Calculated properties

formula; symmetry; case; experimental value; theory; result
CaAgPdF6; C2/c; -; -; HSE; theoretical E_g^dir 1.83 eV
BaEuKO6W; F-43m; -; -; HSE; theoretical E_g^dir 3.53 eV
O6Pd3Zn; Cmmm; -; -; HSE; "theoretical E_g^dir 1.12 eV; theoretical E_g (with SOC) 1.08 eV"
wurtzite GaN; P63mc; on the r2SCAN structure; band gap = 3.5 eV (bulk); r2SCAN0; theoretical E_g^dir 4.18 eV
Li3O4P; P-43n; -; Li3O4P (Pnma): optical gap = 8.16 eV (single crystal, 293 K, optical absorption edge at K = 100 cm-1); HSE; theoretical E_g^dir 7.49 eV
CdTiO3; Pnma; -; band gap = 2.8 eV (powder, diffuse reflectance), density = 6.5 g/cm³ (orthorhombic, 298 K); r2SCANh; "theoretical E_g^dir 3.55 eV; theoretical E_g (with SOC) 3.55 eV; theoretical density 6.35 g cm⁻³"
alpha-O2Te; P41212; -; smallest direct gap = 3.79 eV (alpha-O2Te (paratellurite), powder, diffuse reflectance spectroscopy); r2SCAN0; theoretical E_g^dir 5.34 eV
Ba4OSb2; I4mm; -; -; HSE; "theoretical E_g^dir 1.19 eV; theoretical E_g (with SOC) 0.99 eV; theoretical density 5.25 g cm⁻³; decomposition energy ΔE_d (compound minus competing phases) -46 meV atom⁻¹"
GeNNa; P63mc; -; -; HSE; theoretical E_g^dir 2.95 eV
AcIO; P4/nmm; -; -; HSE; "theoretical E_g^dir 4.81 eV; theoretical E_g (with SOC) 4.42 eV; theoretical lowest direct energy gap with spin–orbit effects 4.42 eV"
Mg5Na2O16P4; P-1; -; -; r²SCAN; theoretical E_g^dir 5.91 eV
BaInLiSb2; I-4m2; -; -; HSE; "theoretical E_g^dir 0.59 eV; theoretical E_g (with SOC) 0.31 eV; theoretical lowest direct energy gap with spin–orbit effects 0.48 eV"
Cl9Cs3Mn2Sr; P-3m1; -; -; r2SCAN+U+rVV10; theoretical E_g^dir 4.97 eV
Cd3HgS4; P-43m; -; -; r2SCAN+rVV10; theoretical E_g^dir 1.03 eV
TlAg3TiSe4; P-43m; -; -; HSE; "theoretical E_g^dir 2.69 eV; theoretical E_g (with SOC) 2.06 eV; theoretical lowest direct energy gap with spin–orbit effects 2.48 eV"
Ba2FMnO3; P4/nmm; -; -; HSE; theoretical E_g^dir 0.80 eV
AlGeLaO5; C2/c; -; -; HSE; "theoretical E_g^dir 5.50 eV; theoretical E_g (with SOC) 5.49 eV"
Ag2I8Mg3; C2/m; -; -; r2SCAN+rVV10; "theoretical E_g^dir 3.20 eV; theoretical E_g (with SOC) 2.90 eV"
C11H21AuCl4N2; Cmc21; -; -; HSE; "theoretical E_g^dir 2.41 eV; theoretical E_g (with SOC) 2.47 eV; theoretical lowest direct energy gap with spin–orbit effects 2.47 eV"
C6H7Br2NO; P21/c; -; -; HSE; "theoretical E_g^dir 5.17 eV; theoretical E_g (with SOC) 5.09 eV"
AsCdHRb2; P21/m; -; -; HSE; "theoretical E_g^dir 2.17 eV; theoretical E_g (with SOC) 2.08 eV"
ScCmCl6; C2; -; -; HSE; "theoretical E_g^dir 5.16 eV; theoretical E_g (with SOC) 4.67 eV"
AcI2LiO; P4/nmm; -; -; HSE; "theoretical E_g^dir 4.26 eV; theoretical E_g (with SOC) 3.91 eV; theoretical lowest direct energy gap with spin–orbit effects 3.91 eV"
Sr7ZrN6; Pbcn; -; -; HSE; "theoretical E_g^dir 1.95 eV; theoretical E_g (with SOC) 1.94 eV"
Sr3Hf2TiO9; P-3m1; -; -; HSE; "theoretical E_g^dir 4.54 eV; theoretical E_g (with SOC) 4.31 eV; theoretical lowest direct energy gap with spin–orbit effects 4.53 eV"
OsSb2; Pnnm; using the r²SCAN-relaxed structure; -; QSGW; theoretical E_g^dir 1.18 eV
C8H18N4O4; P21/c; -; -; r2SCAN+rVV10; theoretical E_g^dir 3.09 eV
AsF8K2; C2/m; -; -; HSE; theoretical E_g^dir 4.36 eV
Ge15HfSe8Te8; P1; -; -; HSE; theoretical E_g^dir 1.01 eV
Cs3IS4SiSr; P21/c; -; -; HSE; "theoretical E_g^dir 4.12 eV; theoretical E_g (with SOC) 4.12 eV"
Br4GaInZn; P21/m; -; -; r2SCAN+rVV10; theoretical E_g^dir 2.99 eV
B12SnSr; Fm-3m; -; -; HSE; "theoretical E_g^dir 0.91 eV; theoretical E_g (with SOC) 0.91 eV; theoretical lowest direct energy gap with spin–orbit effects 0.91 eV"